DFT results

Within DFT-PBEsol, reidite (zirconium silicate) (ZrSiO4) is found to have a mean coefficient of linear thermal expansion at T = 300 K of 4.338 ppm/°C, a mode-averaged Grüneisen parameter at T = 300 K of 1.109, a constant-pressure heat capacity (Cp) at 300 K of 100.32 J/(mol K) and a S at 298.15 K of 79.32 J/(mol K). When ZrSiO4 (phase not stated) is measured, the heat capacity is 24.1 cal/(mol K) (294 to 324 K). When ZrSiO4 (zircon, I41/amd) is measured, the linear thermal expansion coefficient is 4.2 10⁻⁶/K (273 to 1273 K, mean over range), the Grüneisen parameter is 0.89 (from thermal expansion, bulk modulus and specific heat, from elastic constants) and the standard entropy is 84 J/(mol K) (298 K).
Within PET-OMAD-S (machine-learned potential), rock-salt ZnO (space group Fm-3m) is found to have a mean coefficient of linear thermal expansion at T = 300 K of 18.04 ppm/°C, a mode-averaged Grüneisen parameter at T = 300 K of 2.597, a constant-pressure heat capacity (Cp) at 300 K of 45.04 J/(mol K) and a S at 298.15 K of 48.32 J/(mol K). As measured, ZnO (Fm-3m) has a linear thermal expansion coefficient of 15.9 10⁻⁶/K (nanostructure, 298 K, X-ray powder diffraction). As measured, ZnO (P63mc) has a Grüneisen parameter of 0.81 and a standard entropy of 10.4 cal/(mol K) (298 K, heat capacity integration). As measured, ZnO (wurtzite, P63mc) has a heat capacity of 40.2 J/(mol K) (298 K).